First-principles data

ScPdGe [P-62m] was studied in r2SCAN, where its Pd–Ge nearest-neighbor distance equals 2.57 Å and its Sc–Ge nearest-neighbor distance equals 2.81 Å.
Within r2SCAN, barium chlorapatite (Ba<sub>5</sub>(PO<sub>4</sub>)<sub>3</sub>Cl) is found to have an incompressibility of 67 GPa.
Within r2SCAN, CuO [P42/mmc] (at 300 K) is found to have a phonon thermal conductivity in the a direction inside one 100 nm grain of 33 W/(m·K), a κ<sub>L</sub> ∥ b (within one 100 nm grain) of 33 W/(m·K) and an intragranular κ<sub>lat</sub> along the c axis (grain size 100 nm) of 20 W/(m·K).
Within r2SCAN, Tl<sub>2</sub>Ra<sub>2</sub>Cu<sub>2</sub>HgO<sub>8</sub> [I4mm] is found to have a calculated direct gap E<sub>g</sub>^dir of 0.18 eV and a calculated band gap including spin-orbit coupling of 0.14 eV.
potassium orthogermanate (K<sub>4</sub>GeO<sub>4</sub>) [P-1] (T/K = 300) was studied in r2SCAN, where its lattice thermal conductivity κ<sub>L</sub> in the a direction equals 1.2 W/(m·K), its κ<sub>L</sub> along b equals 1.0 W/(m·K) and its κ<sub>lat</sub> (c axis) equals 1.1 W/(m·K).
Within HSE06, thallium bismuth sulfide (TlBiS<sub>2</sub>) [R-3m] is found to have a cell length a of 4.117 Å and a c of 22.305 Å. Experiment gives it a = 4.104, c = 21.872 Å (295 K, diffraction).
Within r2SCAN, Nb6Mo5Ru [Immm] is found to have an occupation n_4d per Nb atom of 4.1, a barycentre of the filled part of the Nb 4d band referenced to the Fermi energy of -2.32 eV, an occupation n_4d per Mo atom of 5.3, a barycentre of the filled part of the Mo 4d band referenced to the Fermi energy of -2.11 eV, an occupation n_4d per Ru atom of 7.2 and a barycentre of the filled part of the Ru 4d band referenced to the Fermi energy of -2.84 eV.
Within r2SCAN, ScCu<sub>3</sub>Zn<sub>9</sub> [C2/m] is found to have an electronic density of states at the Fermi level N(E<sub>F</sub>) of 0.39 per eV per atom.
Within r2SCAN, Y<sub>3</sub>Sc<sub>2</sub>Cu<sub>3</sub> [Immm] is found to have an electronic density of states at the Fermi level N(E<sub>F</sub>) of 0.85 per eV per atom.
YPd2In2 [P21/m] was studied in r2SCAN, where its ⟨V<sub>Bader</sub>⟩(Y) equals 16.1 Å^3, its ⟨V<sub>Bader</sub>⟩(Pd) equals 22.7 Å^3 and its ⟨V<sub>Bader</sub>⟩(In) equals 22.5 Å^3.
Neutral B at an interstitial site (B<sub>i</sub>) in La<sub>2</sub>RuSi [R3m] (supercell size: 28 atoms) was studied in r2SCAN, where its max. displacement of host atoms equals 1.660 Å.
Within HSE06, AlAs [Pbam] is found to have a calculated band gap E<sub>g</sub> of 2.30 eV. Experiment gives AlAs (cubic, F-43m) a band gap of 2.16 eV (indirect).
Sr6Bi2O11 [P1] was studied in r2SCAN (remark: signs depend on the cell's orientation), where its lattice-mediated part of the Pockels coefficient r<sub>31</sub> equals 0.67 pm/V, its lattice-mediated part of the Pockels coefficient r<sub>43</sub> equals 0.38 pm/V, its lattice-mediated part of the Pockels coefficient r<sub>32</sub> equals 0.32 pm/V, its lattice-mediated part of the Pockels coefficient r<sub>41</sub> equals -0.48 pm/V, its lattice-mediated part of the Pockels coefficient r<sub>63</sub> equals -0.25 pm/V and its lattice-mediated part of the Pockels coefficient r<sub>22</sub> equals -0.32 pm/V.
Within r2SCAN, CuAu-I Ga<sub>0.5</sub>Al<sub>0.5</sub>As is found to have a constant-volume temperature coefficient of the bandgap at 300 K of -0.31 meV/K, a constant-volume zero-point band-gap renormalisation of -51 meV and an electron-phonon renormalization of the band gap at 300 K (fixed lattice) of -117 meV.
RuRh<sub>2</sub>Pt<sub>6</sub> [C2/m] was studied in r2SCAN (remark: metallic, and in good metals electrons carry most of the heat), where its B/G equals 2.55, its longitudinal sound velocity equals 4.62 km s⁻¹, its S-wave velocity V<sub>S</sub> equals 2.35 km s⁻¹, its mean sound speed equals 2.63 km s⁻¹, its Debye temperature equals 319 K and its minimum lattice thermal conductivity equals 0.86 W/(m·K).
Within LDA, Cd on the Ir site (CdIr) in iridium dioxide (IrO<sub>2</sub>) [P4<sub>2</sub>/mnm] (site fraction 1/8) is found to have a N(E) within ~0.4 eV of E<sub>F</sub> of 0.531 states/eV per atom.